Calculated properties

formula & space group & system & lab value & functional & volume [Å³ per atom] \\
\hline
Mg3Y3Hg3TlIn2 & Imm2 & - & - & DFT-PBEsol & 23 \\
damiaoite (PtIn$_2$) & - & uniaxial [110] strain of +2.25% & unstrained PtIn2 (Fm-3m): volume = 21.37 Å³/atom (diffraction) & MACE-MPA-0 (machine-learned potential) & 23 \\
VRh & P4/mmm & - & volume = 13.58 Å³/atom (diffraction) & DFT-PBEsol & 13 \\
Hf$_2$N$_2$S & No. 164 & uniaxial [0001] strain of +0.75% & - & vdW-DF-cx & 14 \\
Ca$_3$IrZn & No. 14 & - & - & DFT (r2SCAN) & 26 \\
RbSc(SeO$_3$)$_2$ & No. 186 & - & volume = 16.57 Å³/atom (298 K, diffraction) & rVV10 & 17 \\
Lu$_2$YN$_3$ & No. 164 & - & - & DFT (r2SCAN) & 14 \\
Sc5BiTe4 & Immm & - & - & PET-MAD-S 1.6 (machine-learned potential) & 26 \\
Fe$_3$Cu$_5$ & No. 10 & P = 4 GPa & - & MACE-MPA-0 (machine-learned potential) & 12 \\
MgPtF$_6$ & No. 12 & - & - & r2SCAN+rVV10 & 12 \\
Sc$_2$Ir$_6$B & No. 225 & - & - & DFT-PBEsol & 14 \\
TiPdNiAl & P-6m2 & - & - & PET-OMat-S (machine-learned potential) & 15 \\
NaCaLuH6 & P-6 & +0.8% biaxial strain in the (11-20) plane & - & BEEF-vdW & 11 \\
V$_3$Mo & No. 225 & - & - & DFT (r2SCAN) & 14 \\
YNi$_2$B & No. 180 & - & - & DFT (r2SCAN) & 13 \\
U4Os7Ge6 & Im-3m & - & - & DFT (r2SCAN) & 17 \\